NbSb3O7 [P-1], (110) surface by r2SCAN meta-GGA (remark: perhaps lowered by a distortion) => γ_surf 0.56 J m-2
Mg₃Ag₇Zn₂ [I4/mmm] by r2SCAN meta-GGA => real part of the dielectric function at 633 nm -12, ε″(633 nm) 6.2
Cs₅RbH₆ [C2/m] by r2SCAN+rVV10 => Bader volume averaged over Cs sites 42.1 Å3, Bader volume averaged over Rb sites 32.4 Å3, Bader volume averaged over H sites 19.9 Å3
Sr₂RuNbO₆ [I4/m], u: 3.0, j: 0.62, double counting: following, bands: pbesol, kelvin: 600 by PBEsol+DMFT at 600 K with U = 3 eV and J = 0.62 eV => smaller of the magnetic-ion shares of the valence and conduction band edge states in DMFT, taken as 0 when no gap exists or a wide band sets it 0.00 %
CuBiO₃ [P2₁/c] by DFT (PBEsol) => hole conductivity effective mass (directional harmonic mean) 1.433 m_e, Voigt–Reuss–Hill shear modulus 30.11 GPa, VRH Young's modulus 72.63 GPa, Hill-averaged Poisson ratio 0.206, longitudinal wave velocity of the polycrystalline aggregate 3.203 km/s
AgIn₂AsTe₂ [I-4m2], (116) facet, outermost layer AgIn₂AsTe₂, subsurface AgIn₂AsTe₂, from the bulk band edges by r2SCAN+rVV10 => surface electron affinity (EA) 4.90 eV
SrMnF₆ [R-3] by r2SCAN+U => C11 30.8 GPa, C12 2.2 GPa, C13 11.6 GPa, C33 42.6 GPa, C44 23.9 GPa, C14 -9.4 GPa
Pb2(SeO4)F2 [C2/c], electrons by HSE06 + SOC => S (900 K, doping 1e+18 cm⁻³) -762 uV/K, S (900 K, doping 1e+19 cm⁻³) -564 uV/K, S (900 K, doping 1e+20 cm⁻³) -366 uV/K, S (900 K, doping 1e+21 cm⁻³) -171 uV/K
CHBr₃ [P6₃], at 8 GPa by HSE06+BSE => lowest direct exciton binding energy 0.704 eV, energy of the first bright exciton 4.112 eV, n_BSE(589 nm) 2.296
Bi₅In₂O₁₂ [C2/m] by r2SCAN meta-GGA => C11 181 GPa, C12 95.4 GPa, C13 79.0 GPa, C22 155 GPa, C23 85.6 GPa, C33 168 GPa
Ag₆AuZn₅ [Immm] by r2SCAN meta-GGA => product of resistivity and electron mean free path along the least favourable axis 11.1 ×10⁻¹⁶ Ω m²
Sr₂MgPt₄Sb₃ [P-4m2] by r2SCAN meta-GGA => calculated density 9.84 g cm⁻³
terlinguaite (Hg₂OCl), holes by HSE06 + SOC => S (600 K, doping 1e+18 cm⁻³) 690 uV/K, S (600 K, doping 1e+19 cm⁻³) 492 uV/K, S (600 K, doping 1e+20 cm⁻³) 298 uV/K, S (600 K, doping 1e+21 cm⁻³) 120 uV/K
Y₂GaBi [Cmcm] by r2SCAN+rVV10 => Bader volume averaged over Y sites 17.8 Å3, Bader volume averaged over Ga sites 31.6 Å3, Bader volume averaged over Bi sites 43.2 Å3
sulfuric anhydride [P2₁/c], +2% uniaxial strain along [001] by r2SCAN+D3(BJ) => average electron effective mass 0.80 m_e
YVO3 [C2/c] by HSE06 hybrid DFT => calculated VBM–CBM gap 2.84 eV [expt.: YVO3 (perovskite, Pnma): band gap = 1.7 eV (single crystal, RIXS at O K edge)]
MoNi3 [I4/mmm], on the lattice of MoPt3 by r2SCAN meta-GGA => lowest zone-center optical phonon frequency (negative if imaginary) -45.44 cm-1
Hf₂InN [R3m] by r2SCAN meta-GGA => mean density of states in a window of roughly ±0.2 eV centred on E_F 0.356 states/eV per atom, average Fermi velocity 5.053 10⁵ m/s
Y₂RhIrAl [Imm2] by r2SCAN meta-GGA => plasma frequency 3.5 eV, r.m.s. band velocity at the Fermi level 0.44 ×10⁶ m/s, ω_log 13 meV, root-mean-square phonon energy ħω_2 weighted by electron–phonon coupling 16 meV, Eliashberg function moment 2∫ω α²F(ω) dω 140 meV², λ-weighted median phonon energy 13 meV
MnRhBi₂Sb [Cmmm] by r2SCAN+rVV10 => calculated density 9.58 g cm⁻³, E_coh 3.63 eV per atom, total density of states (TDOS) at E_F 0.38 per eV per atom
LuB₂C₂ [P4/mbm] by r2SCAN meta-GGA => Bader volume averaged over Lu sites 12.7 Å3, Bader volume averaged over B sites 3.5 Å3, Bader volume averaged over C sites 14.4 Å3
ScMg5 [Cmmm] by r2SCAN meta-GGA => real part of the dielectric function at 633 nm -15, ε″(633 nm) 21
rock-salt scandium monosulphide [Fm-3m] by r2SCAN meta-GGA => cell volume per atom 17.7 A^3/atom [expt.: volume = 17.23 Å³/atom (diffraction)]
Rb₂Th(AsO₄)₂ [P2₁/c] by r2SCAN meta-GGA => shortest As–O distance 1.68 Å, shortest Th–O distance 2.37 Å, shortest Rb–O distance 2.76 Å